According to r²SCAN, AgCrTiS4 in Cm has an energy above hull (E_hull) of 13 meV per atom, an E_coh of 4.32 eV/atom and a density of 4.21 g/cm^3.
According to r²SCAN, Ni3V2S8 in Pbam has a slope of E_g versus pressure of -4.3 meV/GPa, a theoretical hydrostatic deformation potential of the gap (dE_g/dlnV) of 0.16 eV, a theoretical hydrostatic deformation potential of the lowest direct gap (dE/d ln V) of 1.38 eV and a bulk modulus −V(∂P/∂V) of 36.4 GPa.
At the r²SCAN level, monoclinic La-Y-Co compound LaYCo in Cm shows a La-5d N(E_F) per eV per La atom of 0.72, a La-4f N(E_F) per eV per La atom of 0.092, an Y-4d N(E_F) per eV per Y atom of 0.77 and a Co-3d N(E_F) per eV per Co atom of 0.30.
According to G0W0+BSE, SrMnF6 in R-3m has a binding energy E_b of the lowest-energy direct exciton of 4.715 eV, an excitation energy of the lowest-lying bright excitonic state of 6.160 eV and a refractive index n at 589 nm with electron-hole interaction of 1.568.
At the r2SCAN+rVV10 level, I4/mcm CuAl2(110) on P42/mnm MgF2(101), fit 2 shows a shortest film–substrate distance of 1.90 Å and an interface dipole (ID) of 0.530 eV.
At the r²SCAN level, amorphous 54HfO₂·46TiO₂ (remark: a learned potential made the glass) shows a static dielectric constant of 22.467.
At the r²SCAN level, monoclinic EuSbO₄ in P2₁/c shows an effective hole mass parallel to b of 4.5 m₀, a m* of holes at 2° from the c-axis of 4.6 m₀ and a valence-band hole effective mass at an angle of 2° to the reciprocal axis a* of 47 m₀.
According to AM05, cubic nickel platinum silicide (NiPt₃Si₈) in Pm3̄m (-1.2% isotropic strain within the (110) plane) (remark: doubtful) has an energy relative to the unstrained structure of 1.546 meV per atom.
According to r2SCAN+SOC, tetragonal Fe-Pt-Ag compound Fe₄Pt₅Ag in P4/mmm has a magnetic anisotropy constant K of 6.51 MJ/m³, a MAE of 1.5 meV per magnetic atom, a μ₀H_K of 14 T, a magnetic hardness parameter κ of 2.43, a theoretical (BH)_max of 275 kJ/m³ and a spin-only magnetisation of 1.18 T.
At the r²SCAN level, cubic V-Fe-Ni compound V₆FeNi in Pm3̄ shows a mean Bader atomic volume of vanadium of 11.3 Å³, a mean Bader atomic volume of iron of 16.1 Å³ and a mean Bader atomic volume of nickel of 15.9 Å³.
According to GGA-PBEsol, CrAlF6 in R-3 has an effective mass of electrons of 3.47 m₀.
In the lab, Bi2TeSe2 (R-3m) shows a density of 7.94 g/cm³ (tetradymite structure, from X-ray cell). According to r2SCAN+D4, skippenite (Bi₂TeSe₂) in R3̄m has a density of 7.48 g/cm^3 and an E_hull (compound itself excluded from the hull) of 41 meV per atom.
According to GGA-PBEsol, Sc2IrAg in Fm-3m has a heat of formation of -0.66 eV/atom.
At the HSE level, N at the O position in high-temperature clinoenstatite (MgSiO₃) (site (0.15, 0.47, 0.88), multiplicity 8, Wyckoff letter f) shows a (+/0) level relative to the valence band maximum of 1.16 eV, a (+/0) level's depth below the conduction band minimum of 5.42 eV, a (0/-) level relative to the valence band maximum of 2.68 eV and a (0/-) level's depth below the conduction band minimum of 3.90 eV.
According to HSE, Li4As2O7 in P-1 has a clamped-ion dielectric permittivity ε(∞) of 2.54, a refractive index (RI) of 1.60, a refractive index anisotropy (Δn) of 0.054, a reflectivity below the band gap of 0.053 and an electronic polarizability α_e of 12.2 Å³ per formula unit.
According to r²SCAN, SnGe4O9 in C2 has a nearest-neighbour Ge–O distance of 1.73 Å and a nearest-neighbour Sn–O distance of 2.25 Å.
At the r²SCAN level, cubic Hf-Cu-Ag compound HfCu₄Ag in F4̄3m shows an EFG tensor eigenvalue V_zz for Hf of 0.00 ×10²¹ V/m², an EFG tensor eigenvalue V_zz for Cu of -5.38 ×10²¹ V/m², an asymmetry parameter of the electric field gradient at Cu of 0.00, a magnitude of the Cu quadrupole coupling constant of 28.6 MHz, a highest Cu NQR frequency of 14.3 MHz and an EFG tensor eigenvalue V_zz for Ag of 0.00 ×10²¹ V/m².
According to HSE, triclinic calcium tin selenide (CaSn₄Se₆) in P1 has a theoretical E_g^dir of 1.21 eV, a theoretical band gap including spin-orbit coupling of 0.81 eV and a theoretical E_g^dir (with SOC) of 1.05 eV.
In experiments on MnSe (F-43m), the band gap is 3.4 eV (film). At the HSE level, tetragonal manganese selenide (MnSe) in P4/nmm shows a theoretical E_g^dir of 3.33 eV.
According to DFT-LDA, 4H-SnS2 in P63mc has a mean atomic volume of 21.7 A^3/atom.
In experiments on Ba2Cu2ThS5 (C2/m), the volume is 23.49 Å³/atom (100 K, diffraction). According to r2SCAN+rVV10, monoclinic barium copper thorium sulfide (Ba₂Cu₂ThS₅) in C2/m has a mean atomic volume of 23.6 A^3/atom.
At the r2SCAN+rVV10 with HSE06 band edges level, cubic C(110) covered by MgWO₄(110) shows a valence band offset (MgWO₄ relative to C) of -2.43 eV and a conduction band offset (MgWO₄ relative to C) of -2.92 eV.
At the HSE level, trigonal CoLaTeO₆ in P312 shows a clamped-ion dielectric permittivity ε(∞) of 4.01, a refractive index (RI) of 2.00, a refractive index anisotropy (Δn) of 0.143, a reflectivity below the band gap of 0.111 and an electronic polarizability α_e of 13.9 Å³ per formula unit.
According to r2SCAN+U+rVV10, monoclinic magnesium vanadium iodide (MgV₂I₆) in C2/m has a mean atomic volume of 33.3 A^3/atom.